Computed values

With the Boltzmann equation for a metal (r²SCAN, scaled by Ziman's formula, with PBEsol's spin-orbit correction), we obtain for platinum selenide (Pt$_{7}$Se$_{8}$) (#164) (spin-orbit: if heavy) a phonon-limited resistivity at 77 K by Ziman's formula in r2SCAN, with any correction for spin-orbit coupling of 6.29 μΩ cm.

Calculations on YIr intermetallic (#63) with DFT (r2SCAN) yield a volume of 21.7 Å³ per atom. When YIr (Pm-3m) is measured, the volume is 19.65 Å³/atom (diffraction).

Calculations on C$_{8}$H$_{8}$N$_{6}$O$_{3}$ (#2) with hybrid DFT (HSE06) yield a calculated least direct gap of 3.58 eV and a calculated band gap with spin-orbit coupling of 3.47 eV.

Calculations on calcium magnesium chloride (Ca$_{2}$MgCl$_{6}$) (#12) with r²SCAN+rVV10 yield a mean Bader charge (Ca) of 1.59 e, a mean Bader charge (Mg) of 1.74 e and a mean Bader charge (Cl) of -0.82 e.